With SevenNet-0+D3(BJ) (machine-learned potential), we obtain for trigonal HfPtS4 (space group P-3m1, trigonal) a lowest ω_opt(Γ) (< 0 if imaginary) of 27.90 cm⁻¹.
Calculations on Ho5GaS4 (space group I4/m) with r²SCAN (remark: 4f moments left out) yield a net magnetization of 0.00 μB per atom.
With HSE, we obtain for a magnesium-on-silicon substitution in cubic bismuth orthosilicate (Bi4Si3O12) (space group I-43d, cubic) (1 of 6 replaced) a theoretical largest gap near EF of 4.363 eV, a theoretical gap between the highest occupied and lowest unoccupied levels of 0.337 eV, a total spin magnetic moment of the cell of 2 μB and a maximum site-projected spin moment of 0.151 μB. Experimentally, undoped Bi4Si3O12 (I-43d) has an optical gap of 4.35 eV (single crystal, transmission cut-off wavelength).
Calculations on rhombohedral Ca2Pd6Ge (space group R-3m, rhombohedral) with r²SCAN yield an average QTAIM charge of Ca of 1.41 e, an average QTAIM charge of Pd of -0.52 e and an average QTAIM charge of Ge of 0.31 e.
With r²SCAN, we obtain for orthorhombic Ni14IrGe (space group Amm2, orthorhombic) a net magnetization of 0.61 μB per atom.
With r²SCAN, we obtain for rhombohedral YTi2Zn9 (space group R-3m, rhombohedral) an yttrium electric field gradient (Vzz) of 0.50 ×10²¹ V/m², a ηQ(Y) of 0.00, a titanium electric field gradient (Vzz) of 0.26 ×10²¹ V/m², a ηQ(Ti) of 0.00, a magnitude of the Ti quadrupole coupling constant of 1.53 MHz and a highest nuclear quadrupole resonance frequency of titanium of 0.328 MHz.
Calculations on ScNiAs (space group Pnma) with r²SCAN yield an average QTAIM charge of Sc of 1.55 e, an average QTAIM charge of Ni of -0.28 e and an average QTAIM charge of As of -1.27 e.
Calculations on Y3Ir7Si4 (space group C2/m) with r²SCAN yield a formation energy of -1.03 eV/atom.